Simulation summary

compound	symmetry	method	B_0 [GPa]	lab value
N4Sc5	R-3m, no. 166	r2SCAN	154	-
Bi2Sn3Te6	R-3m, no. 166	r2SCAN+U	26	-
Ir2MgZr2	Immm, no. 71	r2SCAN	158	-
K3TiF6	P-1	r2SCAN+U	37	-
AgAl2LiSe4	I-4, no. 82	r2SCAN	48	-
dicalcium nitride (Ca2N)	R-3m, no. 166	B3LYP	35	bulk modulus 45 GPa (synchrotron powder XRD in a diamond-anvil cell at room temperature)
PbZnS2O8	P-3	PBEsol	47	-
Ag2Mg4Pt	R-3m, no. 166	r2SCAN	68	-